DFT results

calcium niobium oxynitride (Pmc21, orthorhombic) by r²SCAN => hole Fröhlich coupling constant 2.61, hole polaron binding energy 205 meV, effective LO phonon energy ħω_LO 76 meV
zircon-type terbium arsenate by r2SCAN+rVV10 => E_f -2.69 eV/atom
InGaZnO4 (P2/m), Sn on Ga's site next to Sn on Ga's site, an ordered alloy by HSE => pair binding energy (energy released on pairing) for (Sn_Ga–Sn_Ga)•• formed from Sn_Ga• + Sn_Ga• -0.44 eV
Ce2O2S (P-3m1, trigonal), biaxially strained by +2% in the (0001) plane by GGA-PBEsol => lattice parameter a 3.985 Å, unit-cell parameter c 6.581 Å, crystallographic density D_x 6.316 g/cm³, mean nearest-neighbour distance 2.429 Å, minimum first-shell distance around S 2.945 Å, maximum distance from S to its first-shell neighbors 2.945 Å; vs experiment: unstrained Ce2O2S (La2O3 type, P-3m1): a = 4.008, c = 6.833 Å; unstrained Ce2O2S (P-3m1): density = 6.01 g/cm³ (X-ray)
CuGaSnSe4 (I-4, tetragonal) by r2SCAN and r2SCAN+rVV10 (remark: signs depend on the cell's orientation) => linear EO (Pockels) coefficient r41 5.63 pm/V, linear EO (Pockels) coefficient r63 4.89 pm/V, linear EO (Pockels) coefficient r51 -1.40 pm/V, linear EO (Pockels) coefficient r13 -1.11 pm/V
CaZrN2 (Imma) by N12 (remark: doubtful: it includes the strain energy of another functional's geometry) => total energy with respect to the R-3m-ordered phase 126.4 meV atom⁻¹
ordered Hf0.5Zr0.5O2 (I41md, tetragonal) by r²SCAN => computed electronic band gap 4.82 eV
K2TeF7 (C2/c) by r²SCAN => electron effective mass along b 7.4 m_0, m_n* at 19° to the bc-plane normal 24 m_0
ordered Zr0.5Ti0.5O2 (I41md, tetragonal) by r²SCAN => K_0 223 GPa; vs experiment: Zr0.5Ti0.5O2 (columbite-type (alpha-PbO2), disordered cations, Pbcn): bulk modulus = 144 GPa (ceramic, 300 K, high-pressure x-ray diffraction)
W3P (C2, monoclinic), substitutional S on the P site (S_P), 1-in-8 replacement by r²SCAN => substitution energy E_sub 1.54 eV
Zr4AuIn3 (P4/mmm, tetragonal) by optPBE-vdW => computed electronic band gap 0.00 eV
Ge36S50Te14 glass by r2SCAN+rVV10 (remark: a learned potential made the glass) => harmonic vibrational heat capacity per unit mass at 500 K 0.400 kJ/(kg K), harmonic vibrational heat capacity per unit mass at 600 K 0.405 kJ/(kg K)
La3Rh2Ga3 (P-62m) by r²SCAN => number of 5d electrons per lanthanum atom in filled states 2.0, normalized first moment of the occupied La 5d projected density of states about E_F -2.22 eV, number of 4f electrons per lanthanum atom in filled states 0.2, normalized first moment of the occupied La 4f projected density of states about E_F -1.49 eV, number of 4d electrons per rhodium atom in filled states 8.4, normalized first moment of the occupied Rh 4d projected density of states about E_F -2.40 eV
ordered MgTe0.8Se0.2 (P3m1, trigonal), vacancy on the Se sublattice (V_Se), 1b site (1/3, 2/3, 0.02), under the growth conditions most favorable for the defect by r2SCAN+rVV10 with HSE06 band edges => formation energy with the Fermi level at midgap 1.10 eV
Ti2Co3Pt3 (Pmmm, orthorhombic) by r2SCAN+SOC => orbital magnetic moment of titanium with spins along the a axis -0.008 Bohr magnetons
LiCaP3O9 (P-1, triclinic) by r²SCAN => α_e 2.58, electron polaron stabilization energy 190 meV, electron polaron mass 0.92 m_0, hole Fröhlich coupling constant 9.95, effective LO phonon energy ħω_LO 71 meV
PtCu2Au8 (C2/m, monoclinic) by r²SCAN => bare Drude plasma energy 7.28 eV, minimum Drude plasma frequency over polarization directions 7.18 eV, plasmonic figure of merit −ε′/ε″ at 633 nm 0.71, α_s (opaque sample) 28 %, visible transmittance T_vis at a film thickness of 10 nm 35 %, hyperbolic bandwidth 0.00 eV
K2ZrS4 (Pbca, orthorhombic) by r2SCAN+rVV10 => formation energy relative to the convex hull 0.0 meV atom⁻¹, cohesive energy 4.39 eV/atom, crystallographic density D_x 2.74 g/cm³
NaCeO(PO4) (C2/c, monoclinic) by HSE => computed direct band gap 4.02 eV, computed electronic band gap E_g with SOC included 3.90 eV, computed min. direct gap (incl. SOC) 3.90 eV
MnAu2Ag6(0 0 1) slab (C2/m, monoclinic), 12.1 Å thick film by r2SCAN+rVV10 => DOS within ~0.2 eV of E_F 0.288 states/eV per atom, spin polarization near E_F -8.53 %, maximum site-projected spin moment 4.415 Bohr magnetons
Sr3AgSn3 (C2/m, monoclinic), neutral vacancy on the Sn sublattice (V_Sn), μ_Sn at the Sn-rich limit by GGA-PBEsol => formation energy 1.72 eV
sulvanite Cu3NbTe4 (P-43m, cubic), native Te interstitial (Te_i) by r2SCAN+rVV10 with HSE06 band edges (remark: further charges may be stable) => ZPL energy for electron capture by the +1 charge state 0.99 eV, reorganisation energy λ for electron capture by a centre of charge +1 0.21 eV, mean phonon energy of the q → q − 1 electron-capture transition with q = +1 11 meV, classical energy barrier to non-radiative electron capture by the defect in charge state +1 0.73 eV, peak photon energy emitted if electron capture by the +1 charge state is radiative 0.78 eV, FWHM at 300 K of the luminescence from electron capture by a centre of charge +1 0.25 eV
RbAgYCl5 (C2/c, monoclinic) by r2SCAN+rVV10 => average Rb Bader charge 0.88 e, average Ag Bader charge 0.60 e, average Y Bader charge 2.18 e, average Cl Bader charge -0.73 e
Ca3SbBO3 (P63/mmc, hexagonal) by r²SCAN => elastic constant C11 152 GPa, elastic constant C12 43.3 GPa, elastic constant C13 29.1 GPa, elastic constant C33 106 GPa, elastic constant C44 37.6 GPa
AuGaSe2 (C2) by GGA-PBEsol => K_0 39 GPa
Ca2InSn2 (P4/mbm, tetragonal) by r²SCAN => electric field gradient V_zz at Ca 1.33 ×10²¹ V/m², Ca-site field-gradient asymmetry parameter 0.68, magnitude of the Ca quadrupole coupling constant 1.32 MHz, Ca NQR frequency ν_NQR (highest line) 0.268 MHz, electric field gradient V_zz at In -2.64 ×10²¹ V/m², In-site field-gradient asymmetry parameter 0.00
Ca2NbMoO6 (P21/c, monoclinic) by r2SCAN+U => magnetization M 0.00 μ_B/atom
Mo3WIr2Ni2 (Fmm2) by GGA-PBEsol => K_0 305 GPa
VCr2Ga (Ama2, orthorhombic), at T = 300 K by r²SCAN => cubic force at classical thermal amplitudes (% of harmonic) 13, Γ_4ph as a percentage of Γ_total for heat-carrying phonons 8, coherences' conductivity κ_C as a percentage of total lattice thermal conductivity 1
NbCrSi (P-62m, hexagonal) by r²SCAN => 298 K rms displacement ⟨u_c²⟩^(1/2) of niobium atoms 0.059 Å, u_rms of Nb perpendicular to c at 298 K 0.058 Å, 298 K rms displacement ⟨u_c²⟩^(1/2) of chromium atoms 0.075 Å, u_rms of Cr perpendicular to c at 298 K 0.059 Å, 298 K rms displacement ⟨u_c²⟩^(1/2) of silicon atoms 0.060 Å, u_rms of Si perpendicular to c at 298 K 0.067 Å
Zn2Sn2Sb3As (C2, monoclinic), at T = 300 K by r2SCAN+rVV10 => κ_L,a 11 W m⁻¹ K⁻¹, κ_lat (b axis) 11 W m⁻¹ K⁻¹, κ_L along c 11 W m⁻¹ K⁻¹
K3Ca2VF9 (P-3m1) by r2SCAN+U => m_e* (DOS) 0.35 m_0, effective density of states for electrons at T = 300 K 5.3e+18 cm⁻³, energy offset of the next same-spin conduction band 1.99 eV, energy distance to the bottom of the conduction band of opposite spin 0.10 eV, valence-band hole effective mass 45 m_0, hole DOS effective mass 32 m_0